{"formula": "intermetallic La2In3", "sg": "P4/mbm", "xc": "r²SCAN", "average volume per atom [Å³/atom]": 30.3}
{"formula": "sodium tin telluride NaSnTe2", "sg": "I4/mcm", "xc": "vdW-DF-cx", "average volume per atom [Å³/atom]": 31.2}
{"formula": "intermetallic ZrIr6Al", "sg": "P4/mmm", "case": "+2% [001] uniaxial strain", "xc": "r²SCAN", "average volume per atom [Å³/atom]": 14.9}
{"formula": "ScZrGe4", "sg": "Amm2", "xc": "r²SCAN", "average volume per atom [Å³/atom]": 18.3}
{"formula": "indium gallium nitride InGaN2", "sg": "P-4m2", "case": "at 5 GPa", "xc": "PET-OMat-S (machine-learned potential)", "average volume per atom [Å³/atom]": 13.4}
{"formula": "In4SbPBi2", "sg": "I-4", "case": "+3% equibiaxial strain in (001)", "xc": "BLYP", "average volume per atom [Å³/atom]": 39.4}
{"formula": "intermetallic UPdCu4", "sg": "F-43m", "xc": "r²SCAN", "average volume per atom [Å³/atom]": 14.6}
{"formula": "titanium gallium boride Ti3GaB", "sg": "Cmcm", "xc": "r²SCAN", "average volume per atom [Å³/atom]": 14.8}
{"formula": "Na4AgBr5", "sg": "Immm", "xc": "r2SCAN+rVV10", "average volume per atom [Å³/atom]": 25.2}
{"formula": "Ac2Ge2O7", "sg": "Fd-3m", "xc": "r²SCAN", "average volume per atom [Å³/atom]": 13.2}
{"formula": "chromium zinc germanide Cr2ZnGe", "sg": "I4/mcm", "xc": "r²SCAN", "average volume per atom [Å³/atom]": 14.8}
{"formula": "GaC3N5", "sg": "Pmmn", "xc": "r2SCAN+rVV10", "average volume per atom [Å³/atom]": 9.8}
{"formula": "CsAs3O8", "sg": "C2/c", "xc": "r²SCAN", "average volume per atom [Å³/atom]": 14.7, "experiment": "volume = 14.53 Å³/atom (293 K, diffraction)"}
{"formula": "AgGeBr3", "sg": "P1", "xc": "r2SCAN+rVV10", "average volume per atom [Å³/atom]": 28.1}
{"formula": "AgCuRhTiO4", "sg": "P4/nmm", "xc": "r2SCAN+U", "average volume per atom [Å³/atom]": 14.8}
{"formula": "lanthanum iron copper germanide La2FeCuGe2", "sg": "P-6m2", "xc": "GGA-PBEsol", "average volume per atom [Å³/atom]": 21.0}
{"formula": "lithium yttrium neptunium fluoride Li2YNpF8", "sg": "I-4", "xc": "r²SCAN", "average volume per atom [Å³/atom]": 12.7}
{"formula": "In3GaS2Se4", "sg": "P1", "xc": "GGA-PBEsol", "average volume per atom [Å³/atom]": 26.6}
{"formula": "Zr3Br2Cl4", "sg": "P3m1", "xc": "r2SCAN+D3(BJ)", "average volume per atom [Å³/atom]": 23.0}
{"formula": "CI3F3Si", "sg": "C2/m", "case": "at 3 GPa", "xc": "rVV10", "average volume per atom [Å³/atom]": 23.4}
{"formula": "Rb2La2USe6", "sg": "C2/m", "xc": "r2SCAN+rVV10", "average volume per atom [Å³/atom]": 35.5}
{"formula": "Cs2Mg2BiSb", "sg": "P4mm", "xc": "r2SCAN+rVV10", "average volume per atom [Å³/atom]": 36.6}
{"formula": "intermetallic Pd4CuZn8", "sg": "Pmm2", "xc": "r²SCAN", "average volume per atom [Å³/atom]": 14.2}
{"formula": "intermetallic Pd12In3Sn", "sg": "P4/mmm", "xc": "r2SCAN+rVV10", "average volume per atom [Å³/atom]": 15.8}
{"formula": "Cs2GeClBr3", "sg": "Immm", "case": "-2% biaxial strain in the (001) plane", "xc": "r²SCAN", "average volume per atom [Å³/atom]": 36.4}
{"formula": "intermetallic La2Pd5Au5", "sg": "Pmmm", "xc": "r²SCAN", "average volume per atom [Å³/atom]": 19.6}
{"formula": "YHf4Ir5", "sg": "P4/mmm", "xc": "r²SCAN", "average volume per atom [Å³/atom]": 18.1}
{"formula": "bismuth copper sulfide BiCu2S3", "sg": "Fdd2", "xc": "r²SCAN", "average volume per atom [Å³/atom]": 20.9}
{"formula": "Ga2SSe2", "sg": "Imm2", "xc": "PET-OMat-S (machine-learned potential)", "average volume per atom [Å³/atom]": 25.4}
{"formula": "barium zirconium tin oxide Ba2ZrSnO6", "sg": "R-3", "xc": "LDA", "average volume per atom [Å³/atom]": 13.9}
{"formula": "Cu4In3Sn2Sb", "sg": "P3m1", "xc": "r²SCAN", "average volume per atom [Å³/atom]": 20.3}
{"formula": "GeSc2Te4", "sg": "R-3m", "case": "+1% equibiaxial strain in (0001)", "xc": "LDA", "average volume per atom [Å³/atom]": 27.9}